DFT-HSE06 predicts that Ba2Ag2ZnO2S2 (I4/mmm) has a mean atomic volume of 19.0 Å³ per atom. r2SCAN+rVV10 predicts that Cd<sub>4</sub>KAsP<sub>2</sub> (R-3m, No. 166) has a mean atomic volume of 24.7 Å³ per atom. DFT-r2SCAN predicts that BeZn8As6 (Pmma) has a mean atomic volume of 19.8 Å³ per atom. r2SCAN+rVV10 predicts that Rb2Pa2Te5 (Cmce) has a mean atomic volume of 35.5 Å³ per atom. DFT-PBEsol gives Sr3Li2AuSn3 (R32) a mean atomic volume of 26.6 Å³ per atom. DFT-r2SCAN predicts that Pd<sub>9</sub>HfTe<sub>2</sub> (P4/mmm, No. 123) has a mean atomic volume of 16.6 Å³ per atom. Experimentally, unstrained Mo3Te4 (R-3) has a volume of 24.94 Å³/atom (293 K, diffraction). DFT-r2SCAN predicts that Mo3Te4 (R-3) (-0.8% biaxial strain in the (11-20) plane) has a mean atomic volume of 26.2 Å³ per atom. DFT-r2SCAN gives Mg2Zn3S2Se3 (Imm2) (+1% biaxial strain in the (010) plane) a mean atomic volume of 23.0 Å³ per atom. r2SCAN+rVV10 gives NbIBr<sub>3</sub> (Immm, No. 71) a mean atomic volume of 31.1 Å³ per atom. PET-MAD-S 1.6 (machine-learned potential) gives cristobalite-type PNO (I2<sub>1</sub>2<sub>1</sub>2<sub>1</sub>, No. 24) (-1% isotropic strain within the (010) plane) a mean atomic volume of 12.2 Å³ per atom. Measurements on C6H9N5O4 (P-1) find a volume of 9.39 Å³/atom (298 K, diffraction). r2SCAN+rVV10 gives C6H9N5O4 (P-1) a mean atomic volume of 8.9 Å³ per atom. DFT-PBEsol gives Al<sub>2</sub>In<sub>4</sub>P<sub>3</sub>As<sub>3</sub> (P3m1, No. 156) (pressure: 4 GPa) a mean atomic volume of 23.6 Å³ per atom. DFT-r2SCAN gives AuBi<sub>2</sub>GdO<sub>6</sub> (P2/m, No. 10) a mean atomic volume of 15.1 Å³ per atom. DFT-r2SCAN predicts that Cd2Hg3S3Se2 (Imm2) (-1.2% biaxial strain in the (001) plane) has a mean atomic volume of 27.0 Å³ per atom. DFT-r2SCAN gives ZnPt<sub>7</sub>Sr<sub>2</sub>P<sub>3</sub> (I-4m2, No. 119) a mean atomic volume of 17.3 Å³ per atom. DFT-r2SCAN gives Bi<sub>2</sub>Ca<sub>4</sub>O (I4/mmm, No. 139) a mean atomic volume of 26.4 Å³ per atom. DFT-r2SCAN predicts that RhPdO<sub>3</sub> (Cmmm, No. 65) has a mean atomic volume of 11.2 Å³ per atom. DFT-r2SCAN gives Ni<sub>2</sub>YGe (P6<sub>3</sub>/mmc, No. 194) a mean atomic volume of 16.2 Å³ per atom. DFT-r2SCAN predicts that Cd<sub>2</sub>Ca<sub>3</sub> (Immm, No. 71) has a mean atomic volume of 31.6 Å³ per atom. Experiment gives BaPbO3 (C2/m) a volume of 15.47 Å³/atom (diffraction). DFT-r2SCAN gives tetragonal BaPbO3 (I4/mcm) a mean atomic volume of 15.8 Å³ per atom. r2SCANh gives Ti<sub>7</sub>ZrBa<sub>8</sub>O<sub>24</sub> (I4mm, No. 107) a mean atomic volume of 13.1 Å³ per atom. DFT-PBEsol gives Cd<sub>3</sub>Au<sub>4</sub>Zr<sub>2</sub> (C2/m, No. 12) (remark: doubtful: it relaxed to a cell whose proportions differ from the given one's by over 8%) a mean atomic volume of 18.8 Å³ per atom. DFT-r2SCAN gives Mn2AlSi3B24 (Pmn21) a mean atomic volume of 9.5 Å³ per atom. DFT-r2SCAN predicts that TiHf<sub>3</sub>Li<sub>8</sub>N<sub>8</sub> (Pm, No. 6) has a mean atomic volume of 9.6 Å³ per atom. DFT-r2SCAN gives RuZnY<sub>2</sub>O<sub>6</sub> (P2<sub>1</sub>2<sub>1</sub>2<sub>1</sub>, No. 19) a mean atomic volume of 12.4 Å³ per atom. optB86b-vdW gives NiPdIrTa (I-4m2, No. 119) a mean atomic volume of 14.3 Å³ per atom. MS2 gives Cu<sub>6</sub>NbTi<sub>2</sub> (P6/mmm, No. 191) a mean atomic volume of 13.1 Å³ per atom. PET-OMat-S (machine-learned potential) gives Cu<sub>3</sub>Ru<sub>2</sub>Y (P6/mmm, No. 191) a mean atomic volume of 15.5 Å³ per atom. DFT-r2SCAN predicts that ReRa<sub>2</sub>NaO<sub>6</sub> (Fm-3m, No. 225) has a mean atomic volume of 15.0 Å³ per atom. DFT-r2SCAN gives Sn<sub>3</sub>Cu<sub>2</sub>Y<sub>2</sub> (Cmcm, No. 63) a mean atomic volume of 21.9 Å³ per atom. PET-OMAD-S (machine-learned potential) gives ordered Cd<sub>0.25</sub>Zn<sub>0.75</sub>Se (R3m, No. 160) (-1.2% isotropic strain within the (11-20) plane) a mean atomic volume of 23.4 Å³ per atom. DFT-r2SCAN gives TaTlSr<sub>2</sub>O<sub>6</sub> (Fm-3m, No. 225) a mean atomic volume of 14.4 Å³ per atom.